First-principles data

In experiments on ScB2 (P6/mmm), the volume is 10.08 Å³/atom (diffraction).
Task: estimate the DFT (r2SCAN) result for AlB2-type ScB2 (P6/mmm).
Answer: volume 10.1 Å³/atom

Experiment gives Ag (Fm-3m) at ambient pressure a volume of 17.05 Å³/atom (293 K, diffraction).
Q: What does DFT (LDA) give for face-centered cubic silver (pressure: 9 GPa)?
A: The volume is 15.2 Å³/atom.

Q: What does r2SCAN+rVV10 give for rhombohedral NH4GeBr3 (R3, no. 146)?
A: The volume is 19.5 Å³/atom.

Q: What does DFT (r2SCAN) give for rhombohedral Cd3Li6As4 (R3m, no. 160)?
A: The volume is 18.8 Å³/atom.